Task: estimate the r2SCAN with HSE06 band edges result for the H(i) defect in CdBeGe2P4 (I-4, #82) (in the growth limit that most favours this defect).
Answer: formation energy at the VBM for charge state +1 0.81 eV, formation energy at the VBM for charge state 0 2.31 eV, formation energy at the VBM for charge state -1 3.07 eV and formation energy at the VBM for charge state -2 5.34 eV

Task: estimate the HSE result for Al4CuPtIr2 (C222, #21).
Answer: Debye temperature derived from elastic moduli 410.5 K

Task: estimate the r²SCAN result for ZrCu2S3 (C2/m, #12).
Answer: electron m* (∥ b) 0.44 mₑ, electron effective mass along an axis tilted 7 degrees from [101] 1.0 mₑ and effective mass of electrons at an angle of 21° to the crystallographic c axis 2.7 mₑ

Q: What does r²SCAN give for Nb4ZnSnC2 (P-6m2)?
A: The ρ × λ (worst axis) is 17.5 ×10⁻¹⁶ Ω m².

Q: What does r2SCAN+rVV10 give for C12H12I2N2Zn (C2/c, #15)?
A: The energy spacing of the two uppermost valence bands is 0.00 eV.

Task: estimate the r²SCAN result for AlAg2Y3 (P4/mmm, #123).
Answer: K0 70 GPa

Task: estimate the r2SCAN+rVV10 result for Ba4GaSb4 (P42/nmc).
Answer: unsigned quadrupole coupling constant (QCC) of Ga 2.72 MHz, position of the highest-frequency peak in the gallium NQR spectrum 1.36 MHz, principal EFG component Vzz at the Sb site 23.2 ×10²¹ V/m², quadrupole asymmetry parameter for antimony 0.21, unsigned quadrupole coupling constant (QCC) of Sb 305 MHz and position of the highest-frequency peak in the antimony NQR spectrum 90.8 MHz

Q: What does r²SCAN give for Sr10As6O24S (P-3, #147)?
A: The unsigned quadrupole coupling constant (QCC) of S is 6.92 MHz and the position of the highest-frequency peak in the sulfur NQR spectrum is 3.46 MHz.

Q: What does r²SCAN give for BeZn4Se3Te2 (Imm2) (-1% uniaxial strain along [010])?
A: The static relative permittivity is 9.7.

Task: estimate the GGA-PBEsol result for a (010) slab of Al6Cu5Rh (Cmmm, #65) (t_film = 18.9 Å).
Answer: surface energy σ 1.26 J m-2

Task: estimate the r²SCAN result for Al2Co2Fe (I4/mmm, #139).
Answer: atomic volume 12.3 A^3/atom

Task: estimate the r²SCAN result for SnAu4Cu (Pmmm, #47).
Answer: ρ × λ (worst axis) 12.9 ×10⁻¹⁶ Ω m²

Task: estimate the r2SCAN with HSE06 band edges result for the Se(i) defect in CuLaSe2 (P21/c, #14) (remark: further charges may be stable).
Answer: (0/-2) defect level above the top of the valence band 1.44 eV and (0/-2) defect level below the bottom of the conduction band 0.28 eV

Task: estimate the r²SCAN result for HfLaO2N (I212121, #24) (remark: signs depend on the cell's orientation).
Answer: piezoelectric constant e14 -0.19 C/m2, piezoelectric constant e25 -0.35 C/m2 and piezoelectric constant e36 -0.83 C/m2

Task: estimate the r2SCAN+rVV10 result for melt-quenched amorphous Al2O3–HfO2–Y2O3 (53.2 mol% Al2O3, 38.7 mol% HfO2, 8.1 mol% Y2O3) (remark: a learned potential made the glass).
Answer: mean Born charge of Al 2.82 e, mean Born charge of Hf 4.56 e, mean Born charge of O -2.05 e and mean Born charge of Y 3.70 e

Task: estimate the HSE result for MnVK2F6 (Fm-3m, #225).
Answer: lowest zone-centre optic mode frequency (negative when imaginary) -42.57 cm⁻¹

Task: estimate the LAK result for AlCu4Ti (Cmmm, #65) (remark: doubtful: it includes the strain energy of another functional's geometry).
Answer: ΔHf -0.17 eV/atom

Q: What does r²SCAN give for Sc3Ni2In (P4/mmm)?
A: The principal EFG component Vzz at the Ni site is 0.64 ×10²¹ V/m², the quadrupole asymmetry parameter for nickel is 0.00, the unsigned quadrupole coupling constant (QCC) of Ni is 2.51 MHz, the position of the highest-frequency peak in the nickel NQR spectrum is 1.26 MHz, the principal EFG component Vzz at the In site is -7.84 ×10²¹ V/m² and the quadrupole asymmetry parameter for indium is 0.00.

Q: What does r²SCAN give for Cu2Ag5Au5 (C2/m)?
A: The DOS at the Fermi level (SOC included) is 0.25 per eV per atom.

Q: What does mBEEF give for GdTe2 (P4/nmm, #129)?
A: The magnetization M is 2.32 μ_B/atom.

Task: estimate the r2SCAN with spin–orbit coupling result for mobile holes (h⁺) in tetragonal BiOBr (P4/nmm, #129).
Answer: 600 K Seebeck coefficient when doped to 1e+18 carriers per cubic centimeter 777 μV/K, 600 K Seebeck coefficient when doped to 1e+19 carriers per cubic centimeter 579 μV/K, 600 K Seebeck coefficient when doped to 1e+20 carriers per cubic centimeter 382 μV/K and 600 K Seebeck coefficient when doped to 1e+21 carriers per cubic centimeter 196 μV/K

Task: estimate the r²SCAN result for Gd3Ni2Rh2Si4 (Immm).
Answer: ΔHf -0.98 eV/atom

Q: What does GAM give for PdCo (R-3m, #166)?
A: The near-Fermi-level density of states (DOS, window half-width ≈ 0.2 eV) is 0.989 states/eV per atom, the Fermi velocity averaged over the Fermi surface is 3.233 10⁵ m/s, the spin polarisation near the Fermi level is -69.90 % and the largest local magnetic moment (spin contribution) is 1.941 μ_B.
As measured, PdCo (alloy, Fm-3m) has an ordered moment of 2 μB (for Co, neutron diffuse scattering).

Task: estimate the r2SCAN+rVV10 shifted to the HSE06 gap result for C5H5NOS (Pna21).
Answer: n∞ 1.84, clamped-ion dielectric permittivity ε(∞) 3.38, n at 589 nm 1.90, zero-frequency electronic birefringence Δn(0) 0.318, Δn(589 nm) 0.368 and constringence 18

Task: estimate the r²SCAN result for NZP-type CaZr4P6O24.
Answer: static relative permittivity 9.2

Q: What does r²SCAN give for Zn2AgNi (R-3m, #166)?
A: The ΔHf is -0.04 eV/atom.

Task: estimate the HSE result for a (010) slab of Sn2Au5Sb2 (C2/m, #12) (t_film = 4.4 Å).
Answer: calculated electronic band gap 0.00 eV

Task: estimate the r2SCAN shifted to the HSE06 gap result for UMg2Li3S6 (C2/m, #12).
Answer: n∞ 2.32, clamped-ion dielectric permittivity ε(∞) 5.38, n at 589 nm 2.44, zero-frequency electronic birefringence Δn(0) 0.063, Δn(589 nm) 0.080 and constringence 13

Q: What does r2SCAN shifted to the HSE06 gap give for W2CdLi2O8 (P-1, #2)?
A: The refractive index at 36° from [001] at a wavelength of 589 nm is 2.06, the principal refractive index at 589 nm (29° from a) is 2.15 and the principal refractive index at 589 nm (59° from b) is 2.20.

Task: estimate the r²SCAN result for Ba2CuWO6 (I4/mmm).
Answer: O 2p orbital occupancy per atom 5.1 and centre of gravity of the occupied O 2p states with respect to the top of the valence band -2.64 eV

Q: What does r²SCAN give for the 193Ir Mössbauer spectrum of Ca2Ir2ZnSn3 (Cm)?
A: The site-averaged isomer shift δIS (rel. to Ir metal) is 0.14 mm/s.

Task: estimate the GGA-PBEsol result for Mn3Ca2As2O2 (I-4m2, #119) (remark: without LO-TO splitting).
Answer: highest optical phonon frequency at Γ 549 cm⁻¹